compound, space group, system, method, remark, result, experimental value
NiCu2Al, F-43m, -, PBEsol, without LO-TO splitting, ω_max(Γ) 315 cm⁻¹, -
Cu3Au-type TiIr3, -, -, r2SCAN, -, enthalpy of formation -0.78 eV atom⁻¹, -
Ti2CdN, P63/mmc, -, r2SCAN, -, D_calc 6.47 g/cm^3; decomposition energy (negative if stable) -16 meV/atom; cohesion energy 4.92 eV atom⁻¹; density of states at the Fermi level 0.48 per eV per atom, -
LiAuS, Cmme, -, "r2SCAN, of the electrons alone", -, real part of the refractive index 2.439, -
tetragonal lanthanum dicarbide, -, +2% (001) biaxial strain, rev-vdW-DF2, -, density of electronic states g(E) within roughly 0.2 eV on either side of the Fermi level 0.349 states/eV per atom; average electron speed at the Fermi level 7.120 10⁵ m/s, -
In2GaP2As, I-4m2, -, PET-MAD-S 1.6 (machine-learned potential), -, average lattice thermal conductivity at 300 K 21.82 W/m-K; κ_L perpendicular to c at 300 K 24.80 W/m-K; isotropic average of the lattice thermal conductivity tensor at 300 K in the absence of isotopic disorder 22.01 W/m-K, -
TaMo2S6, P3m1, -, r2SCAN, -, enthalpy of formation -1.03 eV atom⁻¹, -
CsCu2I3, Cmcm, -, r2SCAN+rVV10, -, atomic volume 34.2 A^3/atom, volume 35.30 Å³/atom (diffraction)
CsLa2Br4Cl, I4/mcm, -, HSE06, -, computed minimum direct energy gap 0.84 eV, -
FeTaSe3, P21/m, -, r2SCAN+rVV10, -, site magnetic moment (max.) 2.70 Bohr magnetons; net magnetization 0.00 T; Fermi-level spin polarization magnitude 0.0 %; min(E_non-FM) − E_FM -140 meV per magnetic atom, -
Mn3Ni2Al, P4/mmm, "double counting: fixed, kelvin: 600", PBEsol+DMFT at 600 K with a fixed double counting, -, "smaller of the magnetic-ion shares of the valence and conduction band edge states in DMFT, taken as 0 when no gap exists or a wide band sets it 0.0 %", -
Gd6NiSb2, P-62m, -, PBE, -, D_calc 8.26 g/cm^3; decomposition energy (negative if stable) 5 meV/atom; cohesion energy 4.25 eV atom⁻¹; density of states at the Fermi level 0.95 per eV per atom, -
Ru3Co2Al5, P2/m, under uniaxial strain of +1.5% in the [100] direction, revPBE, -, density of electronic states g(E) within roughly 0.2 eV on either side of the Fermi level 0.634 states/eV per atom, -
K6Cu6AlF21, R-3, -, r2SCAN, -, D_calc 3.89 g/cm^3; decomposition energy (negative if stable) 14 meV/atom; cohesion energy 4.04 eV atom⁻¹, -
Pt8GeSi3, Pm, -, PBE, -, D_calc 15.59 g/cm^3; avg. NN distance r_NN 2.404 Å; a-axis lattice constant 6.520 Å; unit cell dimension b 3.702 Å; c 7.576 Å; β angle of the conventional unit cell 90.49 °, -
O3-sodium cobalt oxide, -, -, "a learned potential, harmonic, on a structure that the potential relaxed and DFT didn't", -, "MLIP-predicted lowest ω_opt(Γ) (< 0 if imaginary) 208 cm⁻¹; maximum phonon frequency at Γ from a machine-learned interatomic potential (no NAC) 613 cm⁻¹; minimum phonon frequency over cell-doubling q-points with a machine-learned interatomic potential (negative values denote imaginary frequencies) 97 cm⁻¹; largest imaginary phonon frequency from a machine-learning potential (given as negative, 0 if none) 0 cm⁻¹; highest phonon wavenumber calculated with a machine-learning force field 665 cm⁻¹; mean phonon frequency ⟨ω⟩ (MLIP) 408 cm⁻¹", "highest zone-centre phonon 586 cm⁻¹ (powder, Raman scattering)"
α-Zr2N2S, -, P = 4 GPa, PET-OMAD-S (machine-learned potential), -, atomic volume 13.9 A^3/atom, Zr2N2S (P-3m1) at ambient pressure: volume 14.43 Å³/atom (diffraction)
SiTaC2, R-3m, -, PBEsol, -, enthalpy of formation 0.06 eV atom⁻¹, -
Li6Mn7O16, C2/m, -, r2SCAN+U, -, site magnetic moment (max.) 3.35 Bohr magnetons, -
VTaTe4, P2/m, "nanosheet, number of layers: 2", PBE+D3(BJ), -, cleavage energy 0.62 J/m^2, -
Sc3GaN4, R-3m, -, PBEsol, without LO-TO splitting, ω_max(Γ) 660 cm⁻¹, -
K2Na2PdSe3, Cmcm, -, r2SCAN+rVV10, -, D_calc 3.55 g/cm^3; cohesion energy 3.14 eV atom⁻¹, -
LiCuTe, P4/nmm, -, HSE06, -, computed minimum direct energy gap 2.32 eV, -
MnHg7O2, C2/m, -, r2SCAN, -, D_calc 12.07 g/cm^3; cohesion energy 1.77 eV atom⁻¹; density of states at the Fermi level 0.28 per eV per atom, -
ScCuBe4, P-6m2, -, r2SCAN, -, net magnetic moment μ 0.00 μ_B/atom, -
Y3H4Cl2, P-3m1, -, r2SCAN+rVV10, -, "spectral bandwidth of optical hyperbolicity 0.39 eV; CIE 1976 a,b chroma 8; CIE L* 67; a* (+ red, − green) 2; b* (yellowness/blueness) 8; lowest plasma energy E_p over electric-field directions 0.34 eV", -
"Si: the Si(001) surface with 1 F, 1 Si and 1 H added, structure 306ae6", -, -, PBEsol, -, energy relative to the initial configuration -1.57 eV, -
rock-salt NaCl, Fm-3m, at 6 GPa, PBEsol, doubtful; without LO-TO splitting, ω_max(Γ) 242 cm⁻¹, "NaCl (Fm-3m): highest zone-centre phonon 164 cm⁻¹ (film, far-infrared transmission)"
LiMn2GeN, P4/mmm, transition: Néel, r2SCAN linear response, -, Curie-Weiss temperature from linear response 484 K, -
α2-trititanium aluminide, -, -, r2SCAN, -, enthalpy of formation -0.30 eV atom⁻¹, formation enthalpy -100.4 kJ/mol (300 K)
LaMgSbO, P4/nmm, -, r2SCAN, -, enthalpy of formation -2.10 eV atom⁻¹, -
Cd2SSe, P-4m2, -, PBEsol, -, a-axis lattice constant 4.216 Å; c 5.957 Å; D_calc 5.267 g/cm^3; avg. NN distance r_NN 2.561 Å; shortest bond length from Se to its first coordination sphere 2.624 Å; maximum first-shell bond length around selenium 2.624 Å, -